Simulation summary

According to r2SCAN + spin-orbit coupling, rocksalt InN (space group Fm-3m) (remark: The undoped crystal's own electrons and holes change the coefficient by 10 μV/K or more up to 10¹⁹ per cm³ at 600 K and up to 10²⁰ at 900 K, and the second set's often at heavier doping and lower temperature too. Those values, of which some even have their sign reversed, hang on the gap, and on giving electrons and holes the same relaxation time. r2SCAN usually makes a gap too narrow. HSE06 gives these bands a gap of 0.96 eV) has an undoped Seebeck coefficient at room temperature in the density-of-states scattering model of -556 μV K⁻¹, an undoped Seebeck coefficient at 600 K in the density-of-states scattering model of -226 μV K⁻¹ and an undoped Seebeck coefficient at 900 K in the density-of-states scattering model of -137 μV K⁻¹.
At the DFT (r2SCAN) level, Pd3Au7 (space group C2/m) shows a spectral width of the hyperbolic regime of 0.00 eV and a mean imaginary part of the interband dielectric function from 800 to 2500 nm of 22.
At the DFT (r2SCAN) level, Ag5Au4Sn (space group C2/m) shows an unscreened plasma energy of the conduction electrons of 7.01 eV, a smallest principal Drude plasma energy ħω_p of 6.38 eV, a −Re(ε)/Im(ε) at a wavelength of 633 nm of 1.7, a solar absorptance at zero transmittance of 21 %, a luminous transmittance of a 10 nm thick film of 37 % and a spectral width of the hyperbolic regime of 0.00 eV.
According to DFT (r2SCAN), Zr2CoSi (space group Amm2) has a worst-axis resistivity scaling figure of merit ρ_0 × λ of 31.9 ×10⁻¹⁶ Ω m².
At the DFT (r2SCAN) level, Na5Ca7Co4N12 (space group Pm) shows a largest site-resolved magnetic moment of 1.66 μB, a μ_0M_s of 0.00 T and a lowest energy among non-FM spin configurations, referenced to FM of -23 meV per magnetic atom.
According to DFT (r2SCAN), the (021) surface of TiNbSn (space group Cmcm) (ending in Sn over Nb) has a γ_surf of 2.05 J/m^2.
At the r2SCAN+rVV10 level, Ba4PdTeI2 (space group P2/m) shows a Ba 5d projected DOS at the Fermi level (states/eV per Ba atom) of 0.79, a Pd 4d projected DOS at the Fermi level (states/eV per Pd atom) of 0.090, a Te 5s projected DOS at the Fermi level (states/eV per Te atom) of 0.007, a Te 5p projected DOS at the Fermi level (states/eV per Te atom) of 0.054 and an I 5p projected DOS at the Fermi level (states/eV per I atom) of 0.040.
At the DFT-PBEsol level, Sr5In (space group R32) shows a lowest optical phonon frequency at Γ (imaginary shown as negative) of 12.47 cm⁻¹.
At the hybrid DFT (HSE06) level, SrMg3(CO3)4 (space group R32) shows a calculated lowest direct bandgap of 6.98 eV and a calculated E_g^SOC of 6.95 eV.
At the DFT (r2SCAN) level, Ba3SrZn8 (space group P3m1) shows a real permittivity ε′ at 633 nm of -0.62 and an imaginary part of the dielectric function at 633 nm of 19.
According to DFT-PBEsol, In2O3 (space group C2/m) (remark: doubtful) has a static relative permittivity of 17.4.
According to r2SCAN+rVV10, CsAgBr2 (space group Cmcm) has an enthalpy of formation of -1.25 eV atom⁻¹.
According to DFT (r2SCAN), TlNi2Se2 (space group I4/mmm) has an enthalpy of formation of -0.31 eV atom⁻¹.
At the r2SCAN+U level, TlInUCl6 (space group P-31c) shows an electron effective mass in the ab plane of 46 m0 and an electron effective mass along c of 27 m0.
In the lab, Si (diamond, Fd-3m) shows a thermal conductivity of 1.48 W/(cm K) (300 K). At the DFT (r2SCAN) level, Si (space group C2/m) shows a lowest optical phonon frequency at Γ (imaginary shown as negative) of 99.46 cm⁻¹, an average lattice thermal conductivity at room temperature of 64.26 W/m-K and a directionally averaged lattice thermal conductivity at room temperature without isotope scattering of 66.92 W/m-K.
At the DFT (r2SCAN) level, SrRh2O4(010) surface (space group Pmmn) (outermost layer a half layer of Sr, subsurface 2 O) shows a γ_surf of 1.19 J/m^2.
At the DFT (r2SCAN) level, ZnCdGe2P3As (space group P1) shows a calculated band-gap energy of 1.14 eV.
At the r2SCAN with HSE06 band edges level, a hydrogen interstitial (H_i) in Zn3GaAlSe6 (space group R3) (in the growth that favours it most) shows a formation energy (charge +1, Fermi level at VBM) of 0.38 eV, a formation energy (charge -1, Fermi level at VBM) of 3.57 eV, a formation energy (charge -2, Fermi level at VBM) of 6.86 eV and a formation energy (charge -3, Fermi level at VBM) of 9.66 eV.
According to DFT (r2SCAN), AgTi4(PO4)6 (space group P-1) has an electron band mass of 3.20 m0.
As measured, UMn2 (Fd-3m) has a volume of 15.31 Å³/atom (diffraction). At the DFT (r2SCAN) level, cubic Laves phase UMn2 shows an atomic volume of 16.3 Å³/atom.
At the DFT (r2SCAN) level, LiAlSe2 (space group Pna21) shows an enthalpy of formation of -1.26 eV atom⁻¹.
At the r2SCAN+rVV10 level, Y4SnSbTe2 (space group P2/m) shows an interband ε_2 at 3 eV of 8.6 and an interband ε_2 at 5 eV of 8.9.
According to DFT (r2SCAN), Ca2Cu5Au12 (space group R-3m) has a mean imaginary part of the interband dielectric function from 800 to 2500 nm of 32.
At the DFT (r2SCAN) level, Sc(OH)3 (space group R-3) shows a K_0 of 77 GPa.